Computed values

| compound | symmetry | case | theory | remark | average volume per atom [Å3/atom] | experiment |
|---|---|---|---|---|---|---|
| InAl$_2$AsBi$_2$ | P3m1 | - | PET-MAD-S 1.6 (machine-learned potential) | - | 31 | - |
| PbFI | P4/nmm | - | vdW-DF3-opt1 | doubtful: it relaxed to a cell whose proportions differ from the given one's by over 8% | 26 | volume 26.33 Å³/atom (293 K, diffraction) |
| Ba-In-Sn compound Ba$_3$In$_4$Sn$_7$ | C2/m | - | r2SCAN meta-GGA | - | 31 | - |
| lanthanum iron boride (LaFe$_{12}$B$_6$) | R$\bar{3}$m | - | r2SCAN meta-GGA | - | 11 | - |
| Nb-Mn-Pd compound NbMn$_3$Pd$_{12}$ | P4/mmm | - | r2SCAN meta-GGA | - | 15 | - |
| cadmium gallium tin arsenide (CdGa$_2$SnAs$_4$) | I$\bar{4}$2m | - | rev-vdW-DF2 | - | 27 | - |
| Ti$_4$Pt$_4$In$_2$BiSb | I$\bar{4}$ | +1.5% [110] uniaxial strain | PET-OMAD-S (machine-learned potential) | - | 20 | - |
| Tb-Pd-Al compound TbPdAl | P$\bar{6}$2m | - | r2SCAN meta-GGA | - | 20 | - |
| ordered In$_{0.25}$Al$_{0.75}$N | Pmn2$_1$ | - | r2SCAN+rVV10 | - | 11 | - |
| Co-Ni-Al compound CoNiAl$_3$ | Imm2 | +0.5% (100) biaxial strain | r2SCAN meta-GGA | - | 13 | - |
| L12 PtPd$_3$ | - | - | MS0 | - | 15 | - |
| magnesium mercury nickel fluoride (MgHgNiF$_6$) | P$\bar{3}$1c | - | r2SCAN+U | - | 13 | - |
| Zr-In-Zn compound Zr$_2$InZn$_6$ | P6/mmm | - | r2SCAN meta-GGA | - | 17 | - |
| In$_5$N$_2$As$_2$Sb | R3m | - | DFT (PBEsol) | - | 24 | - |
| calcium zinc selenide (Ca$_4$ZnSe$_5$) | I$\bar{4}$m2 | - | WC | - | 31 | - |
| Ca$_3$AtCl$_5$ | Cmmm | - | r2SCAN+rVV10 | - | 30 | - |
| Ni-Sn compound Ni$_5$Sn | C2/m | - | DFT (PBEsol) | - | 12 | - |
| Ga$_2$GeS | I$\bar{4}$2d | - | DFT (PBEsol) | - | 22 | - |
| vanadium chromium silicide (V$_2$Cr$_3$Si$_3$) | Ibam | - | r2SCAN meta-GGA | - | 13 | - |
| ordered Sr$_{0.5}$Ca$_{0.5}$SnTeS | P2/m | - | HSE06 hybrid DFT | - | 30 | - |
| ordered In$_{0.6}$Al$_{0.4}$P | C2/m | - | PET-OMat-S (machine-learned potential) | - | 19 | - |
| bismuth iridium oxide (Bi$_5$Ir$_2$O$_{12}$) | C2/m | - | DFT (PBEsol) | - | 14 | - |
| Ca-Cu-Sn compound Ca$_2$Cu$_2$Sn$_3$ | Cmcm | - | r2SCAN meta-GGA | - | 23 | - |
| TlGeBr$_2$Cl | Cm | - | r2SCAN+rVV10 | - | 32 | - |